tetradymite-type Sb2SeTe2 (R-3m) / rVV10 / lowest zone-center optical phonon frequency (negative if imaginary): 43.07 cm-1
orthorhombic Ag2ZnGeS2Te2 (Fmm2), with the lattice vectors of Ag2ZnSnS2Te2 / PET-OMAD-S (machine-learned potential) / lowest zone-center optical phonon frequency (negative if imaginary): 42.81 cm-1
B4NP2Sb (P3m1) / PET-OMat-S (machine-learned potential) / lowest zone-center optical phonon frequency (negative if imaginary): 77.39 cm-1
tetragonal Sc2PN (P4/mmm), pressure: 1.5 GPa / rVV10 / lowest zone-center optical phonon frequency (negative if imaginary): -175.1 cm-1
rock-salt indium monoarsenide, uniaxial strain ∥ [110]: -4.5%, transverse dimensions constant / PET-MAD-S 1.6 (machine-learned potential) / lowest zone-center optical phonon frequency (negative if imaginary): 99.88 cm-1
rhombohedral Rb2InBiI6 (R3), pressure: 1 GPa / HSE06 hybrid DFT / lowest zone-center optical phonon frequency (negative if imaginary): 20.12 cm-1
orthorhombic Hf3GeO8 (Pmmm) / DFT (PBEsol) / lowest zone-center optical phonon frequency (negative if imaginary): 55.12 cm-1 / average lattice thermal conductivity at 300 K: 11.13 W m-1 K-1 / mean phonon thermal conductivity κph at 300 K, excluding phonon-isotope scattering: 11.18 W m-1 K-1
monoclinic ScIn2AlO6 (C2/m) / MACE-MPA-0+D3(BJ) (machine-learned potential) / lowest zone-center optical phonon frequency (negative if imaginary): 51.71 cm-1
orthorhombic BaLaCuS3 (Cmcm) / SevenNet-l3i5 (machine-learned potential) / lowest zone-center optical phonon frequency (negative if imaginary): 49.11 cm-1
trigonal Hf2VN3 (P-3m1) / SevenNet-l3i5 (machine-learned potential) / lowest zone-center optical phonon frequency (negative if imaginary): -56.73 cm-1
cubic double perovskite Sr2MnTeO6 / HSE06 hybrid DFT (remark: not the ground state) / lowest zone-center optical phonon frequency (negative if imaginary): -146.0 cm-1
orthorhombic HfO2 (hafnium dioxide) (Pca2_1) / r2SCAN meta-GGA / lowest zone-center optical phonon frequency (negative if imaginary): 122.0 cm-1
monoclinic ordered Hf0.5Zr0.5V5 (C2/m), biaxially strained by -1.6% in the (001) plane / MACE-MPA-0 (machine-learned potential) / lowest zone-center optical phonon frequency (negative if imaginary): 75.49 cm-1
tetragonal ordered In0.5Al0.5BN2 (I-4) / DFT (PBEsol) / lowest zone-center optical phonon frequency (negative if imaginary): 250.1 cm-1 / average high-frequency dielectric constant: 5.855 / orientationally averaged refractive index in the long-wavelength limit: 2.420 / birefringence Δn (ne − no): -0.038
tetragonal W2Ru3Al (P4/mmm) / HSE06 hybrid DFT / lowest zone-center optical phonon frequency (negative if imaginary): 88.24 cm-1
cubic HfMoCo4 (F-43m) / HSE06 hybrid DFT / lowest zone-center optical phonon frequency (negative if imaginary): -133.0 cm-1
hexagonal VPdS2 (P-6m2) / DFT (PBEsol) / lowest zone-center optical phonon frequency (negative if imaginary): 105.3 cm-1
orthorhombic CaAg4P2 (Cmmm), biaxially strained by +1.6% in the (001) plane / HSE06 hybrid DFT / lowest zone-center optical phonon frequency (negative if imaginary): 60.93 cm-1
tetragonal YSi2NbO8 (I-4) / PET-OMat-S+D3(BJ) (machine-learned potential) / lowest zone-center optical phonon frequency (negative if imaginary): 174.2 cm-1 / average lattice thermal conductivity at 300 K: 9.349 W m-1 K-1 / basal-plane (⊥ c) lattice thermal conductivity at T = 300 K: 11.28 W m-1 K-1 / c-axis component of the lattice thermal conductivity tensor at 300 K: 5.493 W m-1 K-1 / mean phonon thermal conductivity κph at 300 K, excluding phonon-isotope scattering: 9.360 W m-1 K-1
monoclinic ordered Rb0.5Na0.5SbS2 (C2) / SG4 / lowest zone-center optical phonon frequency (negative if imaginary): 38.98 cm-1
rhombohedral LaCoAl4Ge2 (R-3m) / SevenNet-l3i5 (machine-learned potential) / lowest zone-center optical phonon frequency (negative if imaginary): 65.54 cm-1
tetragonal Nb2FePtSn2 (I-42d) / r2SCAN meta-GGA / lowest zone-center optical phonon frequency (negative if imaginary): 96.92 cm-1
rhombohedral SrPdCu2 (R-3m) / DFT (PBEsol) / lowest zone-center optical phonon frequency (negative if imaginary): 65.81 cm-1 / phonon-limited basal-plane resistivity at 300 K: 6.812 μΩ-cm / e-ph resistivity at 300 K (I ∥ c): 25.99 μΩ-cm / total EPC strength λ: 0.252 / 300 K electron mean free path: 14.03 nm
tetragonal Rb2Sc2F4Br3Cl (I4mm), biaxially strained by -4.5% in the (001) plane / r2SCAN meta-GGA / lowest zone-center optical phonon frequency (negative if imaginary): -127.4 cm-1 / average high-frequency dielectric constant: 2.840 / orientationally averaged refractive index in the long-wavelength limit: 1.685 / birefringence Δn (ne − no): 0.162
tetragonal VZn2Al (P4/mmm), with the lattice vectors of NbZn2Al / HSE06 hybrid DFT / lowest zone-center optical phonon frequency (negative if imaginary): 138.2 cm-1
orthorhombic ordered In0.25Ga0.75Sb0.25As0.75 (Amm2) / SevenNet-l3i5 (machine-learned potential) / lowest zone-center optical phonon frequency (negative if imaginary): 51.49 cm-1
orthorhombic ordered Cs0.5K0.5AuF4 (Imm2) / HISS+SOC / lowest zone-center optical phonon frequency (negative if imaginary): -39.73 cm-1
cubic Pb6SiO8 (F-43m) / r2SCAN meta-GGA / lowest zone-center optical phonon frequency (negative if imaginary): -29.68 cm-1
tetragonal BaSrSn (P4/nmm) / DFT (PBEsol) / lowest zone-center optical phonon frequency (negative if imaginary): 38.37 cm-1
hexagonal BaO (baria) (P6_3/mmc), wurtzite input cell / r2SCAN meta-GGA / lowest zone-center optical phonon frequency (negative if imaginary): 78.16 cm-1 / average lattice thermal conductivity at 300 K: 6.702 W m-1 K-1 / basal-plane (⊥ c) lattice thermal conductivity at T = 300 K: 5.738 W m-1 K-1 / c-axis component of the lattice thermal conductivity tensor at 300 K: 8.630 W m-1 K-1 / mean phonon thermal conductivity κph at 300 K, excluding phonon-isotope scattering: 6.719 W m-1 K-1 [experiment: BaO (Fm-3m): thermal conductivity = 2.3 W/(m K) (300 K), thermal conductivity = 3 W/(m K) (300 K, experimental value quoted from Landolt-Börnstein), thermal conductivity = 3 W/(m K) (ceramic, 298 K)]
CaInAl (P-62m) / DFT (PBEsol) / lowest zone-center optical phonon frequency (negative if imaginary): 82.32 cm-1 / phonon-limited basal-plane resistivity at 300 K: 44.03 μΩ-cm / e-ph resistivity at 300 K (I ∥ c): 24.87 μΩ-cm / total EPC strength λ: 0.426 / 300 K electron mean free path: 6.848 nm
monoclinic Ti2Ni3 (C2/m), with the lattice vectors of Ti2Pt3 / EAM (force field) / lowest zone-center optical phonon frequency (negative if imaginary): 101.0 cm-1